Calculated properties

DFT-PBEsol gives rhombohedral Sb (R-3m) (+1% biaxial strain in the (0001) plane) (remark: doubtful) a direction-averaged Drude plasma frequency of 2.733 eV, a bulk resistivity × MFP, directional mean of 61.20 10⁻¹⁶ Ω m², a basal-plane resistivity scaling figure of merit (ρ0λ) of 52.34 10⁻¹⁶ Ω m² and a (ρλ)_c of 92.59 10⁻¹⁶ Ω m².
DFT-r2SCAN predicts that TlPbOF (Pmc21) has a clamped-ion dielectric permittivity ε(∞) of 5.36.
the Wannier-Mott model (on r2SCAN's masses and permittivity) gives delafossite AgScO2 (R-3m) an Eb (Wannier-Mott) of 0.168 eV and an exciton Bohr radius (Wannier-Mott model) of 7.9 Å.
r2SCAN+U gives Fr3MnO4 (P21/m) a ρ_calc of 6.72 g cm⁻³ and a formation energy with respect to competing phases of -186 meV per atom.
DFT-PBE gives NdTiGe (P4/nmm) a ρ_calc of 6.47 g cm⁻³ and a formation energy with respect to competing phases of -3 meV per atom.
r2SCAN+rVV10 predicts that TaO2 (C2221) has a calculated bandgap of 0.0 eV. Experimentally, TaO2 (P42/mnm) has a band gap of 0.3 eV (film, spectroscopic ellipsometry).
r2SCAN+rVV10 gives RbMnO2 (Cmcm) a ρ_calc of 3.85 g cm⁻³ and a cohesive energy per atom of 4.45 eV atom⁻¹.
PET-OMat-S (machine-learned potential) predicts that ordered YSc0.5In0.5N2 (R-3m) (remark: without LO-TO splitting) has a highest-frequency Γ mode without LO–TO splitting of 576 cm⁻¹.
DFT-PBEsol gives Cs2TeI6 (Fm-3m) a min. optical phonon freq. at Γ (imag. as negative) of 12.17 cm⁻¹.
r2SCAN+rVV10 predicts that LiEuCl3 (Cmcm) has a volume per atom of 22 Å³/atom.
DFT-r2SCAN gives YPSe (P4/nmm) a ρ_calc of 5.24 g cm⁻³, a cohesive energy per atom of 4.91 eV atom⁻¹ and a density of states at the Fermi level of 0.306 per eV per atom.
DFT-r2SCAN gives Tm2AgGe3 (P6/mmm) a volume per atom of 20 Å³/atom.